1. LaOBr [I4/mmm, #139]: PBEsol ΔSCF, scaled to measurement estimated position of the lowest-energy 4f–5d absorption of trivalent cerium 3.41 eV